First-principles data

r2SCAN+rVV10 run on 4Hb-TaSe2 [P63/mmc] (remark: metallic, and in good metals electrons carry most of the heat) finished: bulk over shear modulus = 1.50, longitudinal sound speed = 3.18 km/s, transverse sound speed = 1.89 km/s, mean sound speed = 2.09 km/s, Debye temperature = 222 K, minimum lattice thermal conductivity = 0.49 W/(m K) [lab value: TaSe2 (1T, commensurate CDW (star-of-David), triclinic AC stacking, P-1): Debye temperature = 206 K (single crystal, calorimetric, specific heat)]
HSE06 run on tetradymite-type Sb2SeTe2 finished: calculated band gap = 0.2 eV [lab value: band gap = 0.34 eV (296 K, optical transmission)]
r2SCAN run on BaNiZrS3 [#63] finished: bulk modulus = 78 GPa
r2SCAN+rVV10 with HSE06 band edges run on ZnBr2 [I41/acd], interstitial H, in the growth that favours it most finished: formation energy with Fermi level at valence band top (charge +1) = -0.22 eV, formation energy with Fermi level at valence band top (charge 0) = 2.89 eV, formation energy with Fermi level at valence band top (charge -1) = 4.87 eV
r2SCAN+rVV10 run on Na2ZnSn2S6 [#43] finished: elastic constant (C11) = 59.7 GPa, elastic constant (C12) = 16.8 GPa, elastic constant (C13) = 23.3 GPa, elastic constant (C22) = 47.7 GPa, elastic constant (C23) = 16.3 GPa, elastic constant (C33) = 39.0 GPa
r2SCAN run on SrLa2Ge2Si [#63] finished: shear modulus = 39 GPa, Young's modulus = 96 GPa
r2SCAN run on D022 TaPd3 [#139], +1.5% biaxial strain in the (001) plane finished: lowest optical phonon at the zone centre (negative if imaginary) = 116.5 cm⁻¹
HSE06 run on Mg2NbN3 [C2/c] finished: net moment = 0.0 μB per atom
r2SCAN run on Cr5Pt3 [#65] finished: energy of formation = -0.3 eV per atom
r2SCAN+D4 run on Ga2Sn2S5 [#33] finished: energy of formation = -0.7 eV per atom
r2SCAN run on Ca2Y2O5 [P-1] finished: calculated least direct gap = 4.56 eV
r2SCAN+U run on SrMoF5 [#15] finished: calculated band gap = 4.3 eV
r2SCAN run on ytterbium nickel borocarbide (YbNi2B2C) [#139] finished: width of hyperbolic range = 0.00 eV, mean interband ε2 from 800 to 2500 nm = 39
r2SCAN+rVV10 and r2SCAN run on CaMg2SbAs [#156] finished: largest longitudinal e = 0.10 C/m², largest longitudinal d = 1.3 pC/N, largest shear d = 2.3 pC/N, size of hydrostatic d = 0.5 pC/N, largest longitudinal g = 10.1 mV m/N, largest thickness coupling k2 = 0.1 %
r2SCAN+rVV10 run on La3ZnO [#221] finished: shear modulus = 36.4 GPa, Young's modulus = 93.0 GPa, Poisson ratio = 0.28, density = 6.64 g/cm³, hydrostatic bulk modulus = 69.4 GPa, universal anisotropy index = 0.30
r2SCAN run on NbVN2 [#25], 3 + 3 superlattice finished: density of states within about 0.4 eV of the Fermi level = 0.161 states/eV per atom
r2SCAN+rVV10 shifted to the HSE06 gap run on Cs2Ni2PtSe4 [#69] finished: refractive index at 589 nm (along a) = 3.06, refractive index at 589 nm (along b) = 3.10, refractive index at 589 nm (along c) = 3.66
HSE06 run on MgZn5S4Se2 [#156], -2% biaxial strain in the (0001) plane finished: calculated band gap = 2.8 eV
r2SCAN+U run on KNa2CeI6 [#146] finished: volume = 43 Å³ per atom
r2SCAN run on YPt5Si [#123] finished: permittivity at 633 nm (ε1) = 10, permittivity at 633 nm (ε2) = 29
r2SCAN+rVV10 run on C12H22Se2Si2 [#2] finished: energy above hull = 96 meV/atom, cohesive energy = 4.33 eV/atom, density = 1.58 g/cm³
mBEEF run on AgHg2InSe2S2 [#42] finished: volume = 27 Å³ per atom
r2SCAN+rVV10 run on Sr6Sn2NS [Fm-3m] finished: interband ε2 (0.5 eV) = 8.7, interband ε2 (0.75 eV) = 4.0, interband ε2 (1 eV) = 2.0, interband ε2 (1.25 eV) = 0.86, interband ε2 (1.5 eV) = 1.1, interband ε2 (2 eV) = 4.1
r2SCAN+rVV10 run on a-In20Ge25As6Se49 (at.%) (remark: a learned potential made the glass; this method failed its lab check; its conductivities tend to be low) finished: Allen-Feldman thermal conductivity (600 K) = 0.211 W/(m K)